Simulation summary

crystal & space group & case & method & remark & result & measured \\
\hline
La$_{3}$BiTe$_{3}$ & R$\bar{3}$, rhombohedral & - & r2SCAN + SOC & The undoped crystal's own electrons and holes change the coefficient by 10 μV/K or more up to 10¹⁹ per cm³ at 600 K and up to 10²⁰ at 900 K, and the second set's often at heavier doping and lower temperature too. Those values, of which some even have their sign reversed, hang on the gap, and on giving electrons and holes the same relaxation time. r2SCAN usually makes a gap too narrow. HSE06 gives these bands a gap of 0.49 eV & thermopower of the undoped material at 300 K assuming DOS-proportional scattering -270 μV/K; thermopower of the undoped material at 600 K assuming DOS-proportional scattering -159 μV/K; thermopower of the undoped material at 900 K assuming DOS-proportional scattering -116 μV/K & - \\
NaDyP$_{2}$S$_{6}$ & P$\bar{1}$, triclinic & - & r2SCAN meta-GGA & - & formation energy -1.09 eV/atom & - \\
TlSr2AtO6 & R3 & - & r2SCAN meta-GGA & - & in-plane (ab) hole effective mass 1.0 m₀; effective mass of holes in the c direction 0.93 m₀ & - \\
Ca2PtPd3Ga4 & C222 & Zn substituting for Ga (site 2 of 3), 1 in 12 & PET-OMat-S (machine-learned potential) & - & ΔE$_{sub}$ 0.24 eV & - \\
C$_{6}$H$_{4}$Ag$_{2}$N$_{4}$ & P2$_{1}$/c, monoclinic & - & r2SCAN+rVV10 & - & energy above hull (E$_{hull}$) 310 meV/atom; cohesive energy (E$_{coh}$) 4.90 eV/atom; ρ 3.33 g/cc & - \\
Hf/CdSe(10$\bar{1}$0) contact & - & - & r2SCAN with HSE06 band edges & this method failed a lab check: a barrier's change between two contacts on one III–V crystal; this method failed a lab check: a barrier's change between two nitrides or other such compounds on Si or Ge & Schottky barrier to the conduction band 0.0826 eV; Schottky barrier to the valence band 1.33 eV & - \\
YSnSi & Cmcm, orthorhombic & - & rev-vdW-DF2 & - & formation energy -0.62 eV/atom & - \\
orthorhombic perovskite lanthanum scandate & - & +1.6% (001) biaxial strain & SCAN+rVV10 & - & atomic volume 13.5 Å3/atom & unstrained LaScO3 (Pnma): volume 13.31 Å³/atom (diffraction) \\
C2H18N8O8P2 & P-1 & - & r2SCAN+rVV10 & has imaginary modes; without LO-TO splitting & ω$_{max}$(Γ) 3582 cm⁻¹ & - \\
TaWIr$_{6}$ & P$\bar{6}$m2, hexagonal & +2% (0001) biaxial strain & DFT (PBEsol) & - & density of states N(E) averaged over approximately E$_{F}$ ± 0.2 eV 0.444 states/eV per atom; ΔE vs. the undeformed cell 24.95 meV/atom; average in-plane normal stress (+ tensile, − compressive) 13.50 GPa & - \\
C$_{11}$H$_{12}$Br$_{2}$N$_{2}$Pd & P$\bar{1}$, triclinic & - & r2SCAN+rVV10 shifted to the HSE06 gap & - & calculated onset energy in excess of the band gap E$_{g}$ 0.32 eV; photon energy at which the direct absorption coefficient reaches 10 μm⁻¹ 3.71 eV; α$_{dir}$(589 nm) 0.00 per μm; limiting efficiency of a 0.5-micrometre-thick solar cell based on the direct absorption spectrum 10.4 % & - \\
alpha-quartz silica & - & vacancy-C pair (VO–CO) & HSE06 hybrid DFT & C_O–v_O(+2) has rearranged away from the named sites; the host may rearrange around C_O–v_O(+2); a lower state of C_O–v_O(+2) may be missing; C_O–v_O(+2) may not be converged; C_O–v_O(+1) has rearranged away from the named sites & transition level ε(+2/+1) measured from the VBM 1.07 eV; transition level ε(+2/+1) measured down from the CBM 6.71 eV & - \\